DFT results

## cubic BiTlTi6 (Pm-3)
r2SCAN meta-GGA results
maximum magnetic moment on an individual atom: 0.79 Bohr magnetons
saturation magnetization: 0.52 T
unsigned degree of spin polarisation at EF: 12 %
FM stabilisation energy against the most favourable competing order: 10 meV per magnetic atom

## Co3Sn7 (Im-3m)
r2SCAN meta-GGA results
K0: 104 GPa

## ZnSbF6 (R-3)
r2SCAN meta-GGA results
Zn 3d PDOS at EF (states/eV/Zn atom): 0.029
Sb 5s PDOS at EF (states/eV/Sb atom): 1.13
Sb 5p PDOS at EF (states/eV/Sb atom): 0.010
F 2p PDOS at EF (states/eV/F atom): 0.18

## LaPdSb (P63/mmc)
r2SCAN+rVV10 results
Drude plasma energy ħΩ_p: 1.42 eV
rms Fermi velocity ⟨v_F²⟩^(1/2): 3.09 ×10⁵ m/s
resistivity–mean free path product (ρλ): 103 ×10⁻¹⁶ Ω m²
minimum plasma frequency: 1.14 eV
maximum plasma frequency: 1.54 eV
ρλ product along the best axis: 87.4 ×10⁻¹⁶ Ω m²

## Th(SO4)(TeO3) (P21/c)
r2SCAN meta-GGA results
per-atom electron population of the occupied Te(5p) states: 1.9
occupied Te 5p band center relative to the valence band maximum: -3.55 eV
per-atom electron population of the occupied S(3p) states: 1.2
occupied S 3p band center relative to the valence band maximum: -6.15 eV
per-atom electron population of the occupied O(2p) states: 4.8
occupied O 2p band center relative to the valence band maximum: -2.39 eV

## monoclinic NpLiNa2Cl8 (P2/m)
r2SCAN+U results
per-atom electron population of the occupied Np(6d) states: 2.4
per-atom electron population of the occupied Np(5f) states: 3.7
occupied Np 5f band center relative to the valence band maximum: -2.02 eV
per-atom electron population of the occupied Cl(3p) states: 5.4
occupied Cl 3p band center relative to the valence band maximum: -1.91 eV

## cubic LaSb (100) deposited on monoclinic Nb2Se3 (10-1)
r2SCAN+rVV10 results
separation work: 0.66 J/m^2
shortest interfacial contact distance: 3.08 Å
CPD: -1.04 eV

## monoclinic Bi2SbS2 (C2/m), biaxially strained by +4.5% in the (001) plane
CHGNet 0.3.0 (machine-learned potential) results
remark: doubtful: it relaxed to a cell whose proportions differ from the given one's by over 8%
volume: 29.9 Å3/atom

## AcCuTe2 (P21/c), (11-1) surface
r2SCAN+rVV10 results
specific surface energy: 0.44 J/m^2

## rhombohedral SbSiTe3 (R-3)
HSE06 hybrid DFT results
calculated minimum direct band gap: 1.32 eV
crystal density: 5.07 g cm⁻³
energy above the convex hull of competing phases: -11 meV per atom
observed: band gap = 0.6 eV (powder, optical absorption edge)

## monoclinic Ga2CaO4
r2SCAN + SOC results
SOC-induced valence-band spin splitting: 0.00 meV
valence-band spin-splitting constant: 0.00 eV Å
conduction-band spin splitting: 0.00 meV
conduction-band spin-splitting coefficient α: 0.00 eV Å

## monoclinic Zn9Cu3Mg (C2/m)
r2SCAN meta-GGA results
DOS at the Fermi level: 0.26 per eV per atom

## CsCl-type HoRh (100) deposited on rhombohedral GeTe (11-20)
r2SCAN+rVV10 results
remark: this method failed a lab check: work of separation
separation work: 2.88 J/m^2

## monoclinic Au6PtSc2 (C2/m)
r2SCAN meta-GGA results
per-atom electron population of the occupied Sc(3d) states: 1.9
centroid of the occupied Sc 3d PDOS (EF = 0): -3.13 eV
per-atom electron population of the occupied Pt(5d) states: 9.1
centroid of the occupied Pt 5d PDOS (EF = 0): -3.49 eV
per-atom electron population of the occupied Au(5d) states: 9.7
centroid of the occupied Au 5d PDOS (EF = 0): -4.82 eV

## Zr3CN2 (Immm)
r2SCAN meta-GGA results
EFG tensor eigenvalue Vzz for C: 0.33 ×10²¹ V/m²
C quadrupolar asymmetry parameter ηQ: 0.71
EFG tensor eigenvalue Vzz for N: -0.40 ×10²¹ V/m²
N quadrupolar asymmetry parameter ηQ: 0.38
N quadrupolar coupling constant CQ (absolute value): 0.197 MHz
position of the highest-frequency peak in the nitrogen NQR spectrum: 0.167 MHz

## rhombohedral Ga2Co3Nb2 (R3m)
r2SCAN meta-GGA results
net magnetization: 0.13 μ_B/atom

## tetragonal Rh4MoAl5 (P4/mmm)
r2SCAN+SOC results
DOS within ~0.2 eV of EF: 0.390 states/eV per atom
maximum site-projected spin moment: 0.662 Bohr magnetons
largest single-atom μ_orb (magnitude): 0.012 Bohr magnetons

## Ta6VPt (Pm-3)
r2SCAN meta-GGA results
remark: metallic, and in good metals electrons carry most of the heat
bulk/shear modulus ratio: 2.03
speed of sound (longitudinal): 4.77 km s⁻¹
vt: 2.60 km s⁻¹
average sound velocity: 2.90 km s⁻¹
θ_Debye: 335 K
minimum lattice thermal conductivity: 0.83 W m-1 K-1

## monoclinic Ag3La2RbTe8 (Cm)
r2SCAN+rVV10 results
modulus of elasticity in shear: 13 GPa
Young's modulus E: 33 GPa

## monoclinic BaP3 (C2/m)
r2SCAN + SOC results
remark: The undoped crystal's own electrons and holes change the coefficient by 10 μV/K or more up to 10¹⁸ per cm³ at 600 K and up to 10¹⁹ at 900 K, and the second set's often at heavier doping and lower temperature too. Those values, of which some even have their sign reversed, hang on the gap, and on giving electrons and holes the same relaxation time. r2SCAN usually makes a gap too narrow. HSE06 gives these bands a gap of 1.16 eV
intrinsic electrical conductivity divided by the relaxation time at 600 K: 0.0049 ×10¹⁸ per Ω m s
intrinsic electrical conductivity divided by the relaxation time at 900 K: 0.11 ×10¹⁸ per Ω m s

## monoclinic La6SiAs2Te3 (C2/m)
r2SCAN+rVV10 results
centroid of the occupied Te 5p PDOS (EF = 0): -3.55 eV

## monoclinic GeIrSe (P2_1), Va_Ge center, Wyck. 2a, frac. coords. 0.15 0 0.13
r2SCAN with HSE06 band edges results
remark: further charges may be stable
number of unpaired spins in charge state +1: 1
number of unpaired spins in charge state -1: 1

## tetragonal NbFr3F8 (I-42m)
r2SCAN meta-GGA results
minimum Nb–F interatomic distance: 2.00 Å
minimum Fr–F interatomic distance: 2.99 Å

## MgZn2Te3 (Cc)
r2SCAN and r2SCAN+rVV10 results
remark: signs depend on the cell's orientation
electro-optic coefficient r51: -1.72 pm/V
electro-optic coefficient r13: -1.66 pm/V
electro-optic coefficient r53: 0.01 pm/V
electro-optic coefficient r31: -0.01 pm/V

## tetragonal SnBaSb (P4/nmm)
r2SCAN+rVV10 results
ε′(633 nm): 2.9
imaginary permittivity ε″ at 633 nm: 8.8

## orthorhombic Al4PbO7 (Pmn2_1)
r2SCAN shifted to the HSE06 gap + SOC results
refractive index for 589 nm light polarised parallel to the a-axis: 1.77
RI at 589 nm (along b): 1.78
refractive index for 589 nm light polarised parallel to the c-axis: 1.76

## tetragonal Cu2Co8WTa (P-4m2), SL with (m, n) = (1, 1)
MS2 results
reflectivity at 589 nm: 61.92 %
optical constant n at 589 nm: 3.434
589 nm extinction coefficient: 4.051
optical constant n at 193 nm: 1.098
193 nm extinction coefficient: 2.391

## Li2BaPb3 (P6/mmm), (30-31) surface
r2SCAN meta-GGA results
vacuum work function: 3.41 eV

## orthorhombic GaPt2La2 (Cmmm)
r2SCAN meta-GGA results
average La Bader charge: 1.50 e
average Pt Bader charge: -1.26 e
average Ga Bader charge: -0.49 e

## monoclinic PdNa2F4 (P2_1/c)
r2SCAN shifted to the HSE06 gap results
direct absorption edge (α = 1 μm⁻¹): 4.38 eV
calculated excess of the optical onset over the energy gap: 0.74 eV
direct absorption edge (α = 10 μm⁻¹): 7.26 eV
589 nm absorption coefficient due to k-conserving transitions: 0.00 per μm
theoretical maximum power conversion efficiency of a 0.5 μm thick solar cell from direct absorption: 0.2 %

## Pmmn Cu3Sn(100) on R-3c ScBO3(10-11)
r2SCAN+rVV10 results
shortest interfacial contact distance: 2.21 Å
interface dipole Δ: 0.590 eV

## BaLaGa3O7 (Cmm2)
r2SCAN meta-GGA results
volume: 15.1 Å3/atom